Calculated properties

Calculations on holes in tetragonal CaZrV₂O₈ [I4̄m2, No. 119] with HSE06 + SOC yield a maximum PF/τ at 300 K of 12 ×10¹⁰ W/(m K² s), a maximum PF/τ at 600 K of 30 ×10¹⁰ W/(m K² s) and a maximum PF/τ at 900 K of 42 ×10¹⁰ W/(m K² s).
With HSE06, we obtain for ScNi4Sb [F-43m] a computed band gap of 0.40 eV.
With rev-vdW-DF2, we obtain for monoclinic Tl₂SnF₂Cl₄ [C2/m, No. 12] (-2% biaxial strain in the (001) plane) a hole effective mass (harmonic mean over directions) of 0.810 m_0, a strain energy of 1.683 meV atom⁻¹ and a mean in-plane stress (negative in compression) of -0.430 GPa.
With r2SCAN, we obtain for rhombohedral MgCu₄Ge₂ [R3̄m, No. 166] a product of resistivity and electron mean free path along the least favourable axis of 19.5 ×10⁻¹⁶ Ω m².
With r2SCAN+rVV10 with dielectric-dependent hybrid r2SCAN band edges, we obtain for the tetragonal CdSnAs₂ (110)/cubic CuI (110) heterojunction (remark: not checked against measurements) a valence band offset ΔE_v (positive if lower in the substrate) of 0.47 eV and a conduction band offset ΔE_c (positive if lower in the substrate) of -2.28 eV.
Calculations on tetragonal CdIn₄Br₆ [P4/mnc, No. 128] with r2SCAN+rVV10 yield a NN Cd–Br separation of 2.71 Å and a NN In–Br separation of 3.17 Å.
With r2SCAN, we obtain for CuZn2GaS4 [I-42m] (at 600 K) an upper cut-off frequency enclosing 50% of the integrated spectral thermal conductivity κ(ω) for 100 nm grains of 56 cm⁻¹ and an upper cut-off frequency enclosing 90% of the integrated spectral thermal conductivity κ(ω) for 100 nm grains of 127 cm⁻¹.
With r2SCAN+rVV10, we obtain for monoclinic C₁₂H₁₇NS₂ [P2₁, No. 4] an electron effective mass along b of 1.6 m_0 and a m_e* at 8° from the ab-plane normal of 7.7 m_0.
Calculations on monoclinic Ce₃NdPm₂N₆ [C2/m, No. 12] with r2SCAN yield an average volume per atom of 16.5 Å³/atom.
With r2SCAN+rVV10, we obtain for trigonal NaTlNbCl₆ [P3̄1c, No. 163] an electron band mass of 1.80 m_0.
Calculations on rhombohedral Y₈Si₃Te₄Se [R3̄m, No. 166] with r2SCAN+rVV10 yield a real dielectric function ε_1(633 nm) of 5.7 and an imaginary part of the relative permittivity at 633 nm of 11.
With r2SCAN, we obtain for orthorhombic TiRuSi [Ima2, No. 46] an interband ε_2 at 0.5 eV of 35, an interband ε_2 at 0.75 eV of 28, an interband ε_2 at 1 eV of 25, an interband ε_2 at 1.25 eV of 27, an interband ε_2 at 1.5 eV of 28 and an interband ε_2 at 2 eV of 30.
With GW (G₀W₀@HSE06), we obtain for CdHgZn2S4 [Cm] (-0.75% uniaxial strain along [010]) a computed lowest direct bandgap of 2.321 eV.
With r2SCAN, we obtain for monoclinic AgTi₄S₈ [C2/m, No. 12] an average Bader charge of Ag of 0.58 e, an average Bader charge of Ti of 1.83 e and an average Bader charge of S of -0.99 e.
With r2SCAN, we obtain for cubic CeMnNi₄ [F4̄3m, No. 216] a n(Ni 3d) per atom summed over filled states of 8.8 and a band center ε_3d − E_F of occupied Ni states of -2.02 eV.
Calculations on orthorhombic Fe₂OF₃ [Cmcm, No. 63] with r2SCAN+U yield a magnetic moment on the oxygen atom of 0.21 μ_B.
Calculations on TiTaW2 [F-43m] with r2SCAN yield an unscreened Drude ħω_p of 7.59 eV, a first (lowest) plasmon energy of 15.04 eV, a solar absorptance of an opaque sample of 36 %, a visible light transmission (VLT) through a 10 nm film of 22 % and a mean ε2 over 800–2500 nm (interband only, no Drude term) of 17.
Calculations on monoclinic Rb₂VPoSe₂ [C2/m, No. 12] with r2SCAN+rVV10 yield a spacing between the uppermost valence band and the next one of like spin of 0.00 eV.
With r2SCAN+U, we obtain for monoclinic Co₂FeF₆ [C2/m, No. 12] a computed band gap of 2.59 eV.
Calculations on orthorhombic CaMnO₃ [Cmcm, No. 63] with r2SCAN yield a computed band gap of 1.11 eV. When CaMnO3 (Pnma) is measured, the band gap is 1.55 eV (onset of optical conductivity).
Calculations on Mg on Ga's site in chalcopyrite Ga2AsP [I-42d] with r2SCAN with HSE06 band edges yield a (0/-1) thermodynamic transition level above the valence band edge of 0.04 eV and a (0/-1) thermodynamic transition level below the conduction band edge of 2.02 eV.
Calculations on cubic Ca₃PCl₃ with r2SCAN+rVV10 yield an average Bader charge of Ca of 1.52 e, an average Bader charge of P of -2.02 e and an average Bader charge of Cl of -0.85 e.
With r2SCAN, we obtain for tetragonal AgAu₄Zn₅ [P4/mmm, No. 123] a 11 component of the elastic stiffness tensor in Voigt notation of 134 GPa, a 12 component of the elastic stiffness tensor in Voigt notation of 128 GPa, a 13 component of the elastic stiffness tensor in Voigt notation of 125 GPa, a 33 component of the elastic stiffness tensor in Voigt notation of 144 GPa, a 44 component of the elastic stiffness tensor in Voigt notation of 54.1 GPa and a 66 component of the elastic stiffness tensor in Voigt notation of 56.6 GPa.
Calculations on cubic Cu₆FeO₈ [Fm3̄m, No. 225] with r2SCAN+U yield a magnetic moment of 0.27 μB/atom.
With PBEsol, we obtain for the (100) surface of Cs2Tl3Cl5 [C2/m] (6.7 Å film) a specific surface energy of 0.19 J m⁻².
Calculations on triclinic NaPdH₂F₈ [P1̄, No. 2] with r2SCAN+rVV10 yield an effective hole mass m_h parallel to [11̄0] of 2.6 m_0 and a hole effective mass at 5° from [110] of 9.6 m_0.
With rVV10, we obtain for Nb4S7Se [Cm] a ΔE_f of -1.12 eV per atom.
Calculations on a neutral Hᵢ center in monoclinic In₆GaP₄As₃ [Cm, No. 8] (28-atom cell, from the pure elements) with HSE06 (remark: doubtful: it includes the strain energy of another functional's geometry) yield a formation enthalpy of 1.59 eV.
With G₀W₀@PBE, we obtain for NaInTe2 [I4/mcm] (on the r2SCAN+rVV10 structure) a computed minimum direct band gap of 1.67 eV.
With r2SCAN, we obtain for hexagonal Sc₆CuSn₂ [P6̄2m, No. 189] (partner: sapphire(0001)) a work of adhesion on sapphire(0001) (r2SCAN) of 2.75 J m⁻².
With HSE06, we obtain for triclinic NiSbF₅ [P1̄, No. 2] an ion-clamped dielectric constant of 2.59, an index of refraction (n) of 1.61, a double refraction of 0.142, an optical reflectivity at photon energies below E_g of 0.055 and an α_e of 8.10 Å³ per formula unit.
With r2SCAN, we obtain for Hf3Zr2Si4 [P21/c] an average Bader charge of Hf of 1.24 e, an average Bader charge of Zr of 1.40 e and an average Bader charge of Si of -1.63 e.